monoclinic W2O2Se5 (C2/c), (001) surface by r2SCAN+rVV10 (remark: perhaps lowered by a distortion) => surface energy σ 0.5 J/m^2
trigonal TaMo2 (P-3m1) by PBEsol => electronic DOS in a window of about ±0.2 eV centered on the Fermi energy 0.504 states/eV per atom, mean Fermi speed 7.355 10⁵ m/s, Hill-averaged shear modulus GH 106.5 GPa, aggregate Young's modulus Y (VRH) 280.9 GPa, second-order elastic constant C11 400.1 GPa, second-order elastic constant C12 179.9 GPa
triclinic Na3Hg6Sn4F23 (P1), gap: G0W0, wavelength: 589, thickness: 500 by r2SCAN with independent particles and G0W0's gap, at 589 nm => sub-direct-gap refractive index n(589 nm) 1.74, optical birefringence at λ = 589 nm (provided ħω is below the direct bandgap) 0.409
cubic Na3LiBr4 (Pm-3m) by r2SCANh => theoretical energy gap 5.8 eV
orthorhombic HfTaB3 (Cmcm) by r2SCAN => enthalpy of formation -1.0 eV atom⁻¹
tetragonal LaPtAgPbSn (P4/nmm), (001) surface by RPBE (remark: relaxed again to a volume 8% larger than its try's) => RPBE-calculated carbon adsorption energy ΔE_C* 4.06 eV, CH3 adsorption energy (RPBE) 1.61 eV, energy of adsorption of C minus that of CH3 using the Hammer–Hansen–Nørskov revised PBE (RPBE) functional 2.45 eV
NiPS (P213) by r2SCAN, from the optical spectrum => Drude plasma frequency 2.83 eV
orthorhombic AlWO4 (Pmmm) by r2SCAN => total magnetic moment per atom 0.0 μB per atom
anhydrite II (CaSO4), (100) surface, 7.0 Å thick film by PBE0@PBE => conduction band minimum below the vacuum level 0.9 eV
tetragonal LuCu2Si2 (I4/mmm), constrained to the CaCu2Si2 lattice by PBEsol => mean distance to the closest neighbouring atom 2.498 Å, average of the 16 shortest interatomic distances from the Lu site 3.114 Å
orthorhombic Zr3Ni (Cmcm) by r2SCAN => theoretical density 6.93 g/cc, energy above the convex hull of competing phases 5 meV/atom, cohesive energy (E_coh) 5.65 eV atom⁻¹, DOS at the Fermi level 1.11 per eV per atom
monoclinic ThN2H2 (P21/m), (10-1) surface by r2SCAN+rVV10 => valence band maximum below the vacuum level 4.0 eV
Li3V6O13 (Cm) by r2SCAN+U (remark: the magnetic order is undecided) => maximum local moment m_max 1.21 μB, μ_0M_s 0.35 T, magnetic energy difference ΔE = E_other − EFM (lowest-energy other order) 1 meV per magnetic atom
A15 V3Si by PBEsol => V/N 13 Å3/atom [measured: volume 13.30 Å³/atom (diffraction)]
Ta2GeSi3 (P4mm) by PET-MAD-S 1.6 (machine-learned potential) (remark: without LO-TO splitting) => highest phonon wavenumber at q = 0 (without LO–TO splitting) 325 cm^-1
tetragonal CuAl (P4/mmm) by PBEsol => theoretical density 5.799 g/cc, mean distance to the closest neighbouring atom 2.571 Å, unit-cell edge length a 2.848 Å, c-axis lattice parameter 3.195 Å, average of the 12 shortest interatomic distances from the Cu site 2.663 Å [measured: CuAl (body-centered orthorhombic): density 5.13 g/cm³]
α-B (R-3m) by HSE06@PBE => theoretical minimum vertical band gap 2.278 eV [measured: B (amorphous): smallest direct gap 2.08 eV (298 K, onset of direct absorption, tentative assignment, 0.37 um film, optical absorption)]
HfTa2C3 (I4/mmm) by SevenNet-l3i5 (machine-learned potential) => lowest optical-branch frequency at the BZ center (negative for an imaginary mode) 103.0 cm^-1
orthorhombic MgNiGa2 (Cmcm) by PBE => enthalpy of formation -0.3 eV atom⁻¹
monoclinic Mg2Al2SbN5 (P21) by r2SCAN => theoretical density 4.04 g/cc, energy above the convex hull of competing phases 2 meV/atom, cohesive energy (E_coh) 4.68 eV atom⁻¹
tetragonal Ga2Ge (I4/mcm) by MACE-MPA-0 (machine-learned potential) (remark: without LO-TO splitting) => highest phonon wavenumber at q = 0 (without LO–TO splitting) 144 cm^-1
O3-LiVO2 by HSE06 => theoretical energy gap 2.4 eV
Rh (Fm-3m), at 5 GPa by PBEsol => second-order elastic constant C44 225.6 GPa, ν_VRH 0.259, polycrystalline longitudinal elastic wave velocity vl 6.663 km s⁻¹, transverse wave speed cT in a polycrystalline solid 3.799 km s⁻¹, Debye temperature (elastic) 530.3 K [measured: Rh (Fm-3m) at ambient pressure: Poisson's ratio 0.27, longitudinal speed of sound 6190 m/s, transverse speed of sound 3470 m/s, Debye temperature 480 K (compiled low-temperature limit); Rh (fcc, Fm-3m) at ambient pressure: C44 184 GPa (300 K)]
RuCuAl2 (Fm-3m) by r2SCAN => theoretical density 6.94 g/cc, cohesive energy (E_coh) 4.82 eV atom⁻¹, DOS at the Fermi level 0.37 per eV per atom
tetragonal Ni3Si (P4/mmm), neutral silicon vacancy (V_Si), biaxially strained by +2% in the (001) plane, supercell of 32 atoms, silicon-rich by MACE-MPA-0 (machine-learned potential) => E_form 3.1 eV
orthorhombic Cs3PtGe4 (Pmmn) by r2SCAN+rVV10 => theoretical density 5.30 g/cc, energy above the convex hull of competing phases 41 meV/atom, cohesive energy (E_coh) 3.42 eV atom⁻¹, DOS at the Fermi level 0.18 per eV per atom
triclinic NH4PBr4 (P-1) by r2SCAN+D4 => theoretical density 2.92 g/cc
monoclinic Fe2TeO6 (Cm) by r2SCAN+rVV10 => theoretical density 5.75 g/cc, energy above the convex hull of competing phases 54 meV/atom, cohesive energy (E_coh) 4.70 eV atom⁻¹
AgBr (F-43m), +1.5% biaxial strain in the (001) plane by HSE06@PBE => theoretical energy gap 2.4 eV [measured: unstrained AgBr (Fm-3m): band gap 2.6 eV]
trigonal Y2SnI2 (P-3m1), NSP calculation by r2SCAN => theoretical density 4.97 g/cc, cohesive energy (E_coh) 4.12 eV atom⁻¹
cubic La4Ru3 (I-43d), NSP calculation by PBE => theoretical energy gap 0.0 eV
HfAuAl (P-62m) by r2SCAN => V/N 18 Å3/atom